First-principles data

intermetallic Sr2IrAl (space group R3m, No. 160) | r²SCAN+rVV10 | imaginary dielectric function ε2 (interband only) at 3 eV: 6.5 | imaginary dielectric function ε2 (interband only) at 5 eV: 2.2
B1 scandium(III) nitride, +1% equibiaxial strain in (001) | MACE-MPA-0 (machine-learned potential) | average volume per atom: 11.7 Å³/atom; vs observed: unstrained ScN (Fm-3m): volume 11.39 Å³/atom (diffraction)